Table 5. Electron affinity of some elements
Element	EA (kJ/mol)
lithium	60
beryllium	unbound
boron	27
carbon	122